{"formula": "stannite Cu2SiTe4Zn", "case": "+1.5% strain applied along the [110] axis", "xc": "PET-MAD-S 1.6 (machine-learned potential)", "atomic volume [Å³ per atom]": 26.8}
{"formula": "AlBe4Ru", "sg": "F-43m, No. 216", "xc": "r2SCAN-L", "atomic volume [Å³ per atom]": 9.5}
{"formula": "Ge7Ru13Ti8", "sg": "P-1, No. 2", "xc": "DFT (r2SCAN)", "atomic volume [Å³ per atom]": 13.9}
{"formula": "K2O14Pu3Te2", "sg": "P-1, No. 2", "xc": "r2SCAN+U", "atomic volume [Å³ per atom]": 16.9}
{"formula": "BSTa", "sg": "R-3m, No. 166", "xc": "r2SCAN+rVV10", "atomic volume [Å³ per atom]": 14.0}
{"formula": "AgBaGe", "sg": "P-6m2, No. 187", "xc": "PET-OMat-S (machine-learned potential)", "atomic volume [Å³ per atom]": 29.6}
{"formula": "zinc thiogallate (ZnGa2S4)", "sg": "Fd-3m, No. 227", "xc": "CHGNet 0.3.0 (machine-learned potential)", "atomic volume [Å³ per atom]": 19.0}
{"formula": "HfNiRuV", "sg": "P4mm, No. 99", "xc": "SevenNet-l3i5 (machine-learned potential)", "atomic volume [Å³ per atom]": 14.9}
{"formula": "AgAu3Pt", "sg": "C2/c, No. 15", "xc": "DFT (r2SCAN)", "atomic volume [Å³ per atom]": 16.9}
{"formula": "MgCu9Sn2", "sg": "P-4m2", "xc": "DFT (r2SCAN)", "atomic volume [Å³ per atom]": 13.8}
{"formula": "CuHoPb", "sg": "P6_3mc, No. 186", "xc": "DFT (r2SCAN)", "atomic volume [Å³ per atom]": 22.4}
{"formula": "As4SiSr4", "sg": "P-43n, No. 218", "xc": "r2SCAN+rVV10", "atomic volume [Å³ per atom]": 28.5}
{"formula": "LaLi4In", "sg": "Cmmm", "xc": "HSE03", "atomic volume [Å³ per atom]": 22.6}
{"formula": "BrCl2Li2Rb", "sg": "Immm, No. 71", "case": "+1.6% strain applied along the [010] axis", "xc": "DFT (LDA)", "atomic volume [Å³ per atom]": 22.5}
{"formula": "Ir7Ti", "sg": "Fm-3m, No. 225", "xc": "GFN1-xTB (tight binding)", "atomic volume [Å³ per atom]": 15.0}
{"formula": "Au3CrPd4", "sg": "Pmma, No. 51", "xc": "DFT (r2SCAN)", "atomic volume [Å³ per atom]": 15.9}
{"formula": "Al3CoCr2", "sg": "P4/mmm, No. 123", "xc": "HISS", "remark": "not the ground state; doubtful: it relaxed to a cell whose proportions differ from the given one's by over 8%", "atomic volume [Å³ per atom]": 14.2}
{"formula": "Ti3Ir2NiAl3", "sg": "P-62m", "xc": "hybrid DFT (HSE06)", "atomic volume [Å³ per atom]": 14.6}
{"formula": "CoFe7", "sg": "I4/mmm, No. 139", "xc": "SevenNet-0 (machine-learned potential)", "atomic volume [Å³ per atom]": 11.4}
{"formula": "HfMnSi2Zr", "sg": "C2/m, No. 12", "xc": "DFT (PBEsol)", "atomic volume [Å³ per atom]": 15.7}
{"formula": "La4N3", "sg": "R-3m, No. 166", "xc": "r2SCAN+rVV10", "atomic volume [Å³ per atom]": 21.7}
{"formula": "C2CrLa2", "sg": "C2/m, No. 12", "xc": "DFT (r2SCAN)", "atomic volume [Å³ per atom]": 18.6}
{"formula": "praseodymium arsenide (PrAs)", "sg": "Fm-3m, No. 225", "xc": "BEEF-vdW", "atomic volume [Å³ per atom]": 28.5, "experimental value": "volume 26.96 Å³/atom (diffraction)"}
{"formula": "BaIn4Pt3", "sg": "R-3m, No. 166", "xc": "DFT (r2SCAN)", "atomic volume [Å³ per atom]": 25.2}